{"compound": "HfMnMgS₄", "space_group": "Imma", "method": "r²SCAN", "antiferromagnetic transition temperature [K]": 40, "T_ord (mean field) [K]": 55, "Curie–Weiss θ [K]": -82, "width of the magnon spectrum [meV]": 5.9, "fastest spin-wave speed [km/s]": 4.2, "minimum spin-wave velocity [km/s]": 2.9}
{"compound": "AlFeW", "space_group": "I4mm", "method": "r²SCAN", "antiferromagnetic transition temperature [K]": 396, "T_ord (mean field) [K]": 722, "Curie–Weiss θ [K]": -516, "width of the magnon spectrum [meV]": 343}
{"compound": "FeCoNiF₆", "space_group": "P4₂nm", "method": "r2SCAN+U", "antiferromagnetic transition temperature [K]": 50, "T_ord (mean field) [K]": 69, "Curie–Weiss θ [K]": -60, "width of the magnon spectrum [meV]": 19, "fastest spin-wave speed [km/s]": 3.4, "minimum spin-wave velocity [km/s]": 2.3}
{"compound": "gadolinium orthoaluminate perovskite", "method": "r²SCAN", "antiferromagnetic transition temperature [K]": 6.9, "T_ord (mean field) [K]": 9.5, "Curie–Weiss θ [K]": -8.1, "width of the magnon spectrum [meV]": 0.74, "fastest spin-wave speed [km/s]": 0.23, "measured": "Néel temperature 3.8 K (perovskite, ceramic, specific heat anomaly), Curie-Weiss temperature -4.6 K (orthorhombic perovskite)"}
{"compound": "Zn2Co3O8", "space_group": "P-1", "method": "r2SCAN+U", "antiferromagnetic transition temperature [K]": 13, "T_ord (mean field) [K]": 24, "Curie–Weiss θ [K]": -11, "width of the magnon spectrum [meV]": 21, "fastest spin-wave speed [km/s]": 4.3, "minimum spin-wave velocity [km/s]": 1.2}
{"compound": "MoZrO₄", "space_group": "C2/m", "method": "r2SCAN+U", "antiferromagnetic transition temperature [K]": 66, "T_ord (mean field) [K]": 177, "Curie–Weiss θ [K]": 147, "width of the magnon spectrum [meV]": 88, "fastest spin-wave speed [km/s]": 6.5}
{"compound": "copper manganese arsenide", "space_group": "Pnma", "method": "r²SCAN", "antiferromagnetic transition temperature [K]": 469, "T_ord (mean field) [K]": 710, "Curie–Weiss θ [K]": -1250, "width of the magnon spectrum [meV]": 90, "fastest spin-wave speed [km/s]": 39, "measured": "Néel temperature 312 K (orthorhombic, TiNiSi type, single crystal, approximate)"}
{"compound": "Sr3MgRu2O9", "space_group": "P-3m1", "method": "r²SCAN", "antiferromagnetic transition temperature [K]": 242, "T_ord (mean field) [K]": 433, "Curie–Weiss θ [K]": -706, "width of the magnon spectrum [meV]": 93, "fastest spin-wave speed [km/s]": 48, "minimum spin-wave velocity [km/s]": 23}
{"compound": "Fe2AuAl3", "space_group": "P4/mmm", "method": "r²SCAN", "remark": "With all its spins parallel, the crystal lies 40 meV per spin above this order in r2SCAN, which is far less than in the model. So its spins don't follow the model, and none of these values can be relied on", "antiferromagnetic transition temperature [K]": 690, "T_ord (mean field) [K]": 990, "Curie–Weiss θ [K]": -855, "width of the magnon spectrum [meV]": 425, "fastest spin-wave speed [km/s]": 120}
{"compound": "IrBa₂O₅", "space_group": "Pnma", "method": "r²SCAN", "antiferromagnetic transition temperature [K]": 77, "T_ord (mean field) [K]": 166, "Curie–Weiss θ [K]": -261, "width of the magnon spectrum [meV]": 33, "fastest spin-wave speed [km/s]": 17, "minimum spin-wave velocity [km/s]": 3.0}
{"compound": "FeAgF₄", "space_group": "Cmcm", "method": "r2SCAN+U", "antiferromagnetic transition temperature [K]": 148, "T_ord (mean field) [K]": 363, "Curie–Weiss θ [K]": -372, "width of the magnon spectrum [meV]": 38, "fastest spin-wave speed [km/s]": 17}
{"compound": "MoCoSr₂O₆", "space_group": "Fm-3m", "method": "r2SCAN+U", "antiferromagnetic transition temperature [K]": 37, "T_ord (mean field) [K]": 50, "Curie–Weiss θ [K]": -58, "width of the magnon spectrum [meV]": 9.2, "fastest spin-wave speed [km/s]": 6.4, "measured": "MoCoSr2O6 (I4/m): Néel temperature 36 K (for Co, of the Co moments, by neutron powder diffraction, on a polycrystal)"}
{"compound": "cubic perovskite potassium vanadium trifluoride", "method": "r2SCAN+U", "antiferromagnetic transition temperature [K]": 101, "T_ord (mean field) [K]": 140, "Curie–Weiss θ [K]": -142, "width of the magnon spectrum [meV]": 24, "fastest spin-wave speed [km/s]": 8.7, "measured": "Néel temperature 120 K (perovskite), Curie-Weiss temperature -220 K (cubic perovskite, magnetic susceptibility)"}
{"compound": "YFe(AsO4)2", "space_group": "I-4m2", "method": "r2SCAN+U", "antiferromagnetic transition temperature [K]": 34, "T_ord (mean field) [K]": 58, "Curie–Weiss θ [K]": -52, "width of the magnon spectrum [meV]": 6.2, "fastest spin-wave speed [km/s]": 4.3, "minimum spin-wave velocity [km/s]": 0.82}
{"compound": "V₃MgY₄O₁₂", "space_group": "P-1", "method": "r2SCAN+U", "antiferromagnetic transition temperature [K]": 50, "T_ord (mean field) [K]": 80, "Curie–Weiss θ [K]": 25, "width of the magnon spectrum [meV]": 33, "fastest spin-wave speed [km/s]": 4.6, "minimum spin-wave velocity [km/s]": 2.9}
{"compound": "LiMn(PO4)F", "space_group": "P-1", "method": "r2SCAN+U", "antiferromagnetic transition temperature [K]": 23, "T_ord (mean field) [K]": 35, "Curie–Weiss θ [K]": 0.11, "width of the magnon spectrum [meV]": 7.4, "fastest spin-wave speed [km/s]": 2.0, "minimum spin-wave velocity [km/s]": 0.60}
{"compound": "CoCaB₁₄", "space_group": "Imma", "method": "r²SCAN", "antiferromagnetic transition temperature [K]": 327, "T_ord (mean field) [K]": 644, "Curie–Weiss θ [K]": -767, "width of the magnon spectrum [meV]": 130, "fastest spin-wave speed [km/s]": 64, "minimum spin-wave velocity [km/s]": 33}
{"compound": "Ca4RuO6", "space_group": "R-3c", "method": "r²SCAN", "antiferromagnetic transition temperature [K]": 33, "T_ord (mean field) [K]": 46, "Curie–Weiss θ [K]": -56, "width of the magnon spectrum [meV]": 12, "fastest spin-wave speed [km/s]": 7.0, "minimum spin-wave velocity [km/s]": 3.5}
{"compound": "FeAgAl2", "space_group": "P4/mmm", "method": "r²SCAN", "remark": "The state that began with all its spins parallel has lost its moments, and lies 92 meV per spin above this order in r2SCAN, which is far less than parallel spins do in the model. So its spins don't follow the model, and none of these values can be relied on", "antiferromagnetic transition temperature [K]": 654, "T_ord (mean field) [K]": 969, "Curie–Weiss θ [K]": -1210, "width of the magnon spectrum [meV]": 424}
{"compound": "VCr", "space_group": "Imma", "method": "r²SCAN", "remark": "The state that began with all its spins parallel has lost its moments, and lies 9.5 meV per spin above this order in r2SCAN, which is far less than parallel spins do in the model. So its spins don't follow the model, and none of these values can be relied on", "antiferromagnetic transition temperature [K]": 747, "T_ord (mean field) [K]": 1250, "Curie–Weiss θ [K]": -2350, "width of the magnon spectrum [meV]": 530}
{"compound": "CuTiSi", "space_group": "P-62m", "method": "r²SCAN", "antiferromagnetic transition temperature [K]": 403, "T_ord (mean field) [K]": 492, "Curie–Weiss θ [K]": 152, "width of the magnon spectrum [meV]": 399, "fastest spin-wave speed [km/s]": 85}
{"compound": "VTaCa₂O₆", "space_group": "P-1", "method": "r2SCAN+U", "antiferromagnetic transition temperature [K]": 44, "T_ord (mean field) [K]": 61, "Curie–Weiss θ [K]": -70, "width of the magnon spectrum [meV]": 18, "fastest spin-wave speed [km/s]": 9.6, "minimum spin-wave velocity [km/s]": 4.2}
{"compound": "CsLiMnCl4", "space_group": "P21/m", "method": "r2SCAN+U+rVV10", "antiferromagnetic transition temperature [K]": 6.7, "T_ord (mean field) [K]": 11, "Curie–Weiss θ [K]": -12, "width of the magnon spectrum [meV]": 1.1, "fastest spin-wave speed [km/s]": 0.59, "minimum spin-wave velocity [km/s]": 0.40}
{"compound": "GaIrV", "space_group": "Cmcm", "method": "r²SCAN", "remark": "The state that began with all its spins parallel has lost its moments, and lies 33 meV per spin above this order in r2SCAN, which is far less than parallel spins do in the model. So its spins don't follow the model, and none of these values can be relied on", "antiferromagnetic transition temperature [K]": 334, "T_ord (mean field) [K]": 550, "Curie–Weiss θ [K]": -354, "width of the magnon spectrum [meV]": 257, "fastest spin-wave speed [km/s]": 100, "minimum spin-wave velocity [km/s]": 39}